HSE06 run on ZrSn₃O₈ (space group P2/m, No. 10) finished: calculated least direct gap = 3.39 eV
HSE06 run on C₅H₇Cl₃O (space group P2₁/c, No. 14) finished: calculated least direct gap = 5.27 eV, calculated band gap with spin-orbit coupling = 5.27 eV
HSE06 run on Na₃MnPu₃S₈ (space group R-3m, No. 166) finished: calculated least direct gap = 0.37 eV
HSE06 run on zircon-type ScVO₄ (space group I4₁/amd, No. 141) finished: calculated least direct gap = 4.16 eV; vs experiment: optical gap = 3.49 eV (77 K, lowest band of the luminescence excitation spectrum)
HSE06 run on Cs₂RbBiF₆ (space group Fm-3m, No. 225) finished: calculated least direct gap = 6.29 eV, calculated band gap with spin-orbit coupling = 5.34 eV, calculated least direct gap with spin-orbit coupling = 5.36 eV
r²SCAN+rVV10 run on Tl₃La₂PuTe₆ (space group C2/m, No. 12) finished: calculated least direct gap = 0.69 eV, calculated band gap with spin-orbit coupling = 0.61 eV
HSE06 run on AuRhO₂ (space group P6₃/mmc, No. 194) finished: calculated least direct gap = 2.55 eV, calculated band gap with spin-orbit coupling = 1.63 eV, calculated least direct gap with spin-orbit coupling = 2.39 eV
HSE06 run on Eu3FeO6 (space group Cmc21) finished: calculated least direct gap = 3.22 eV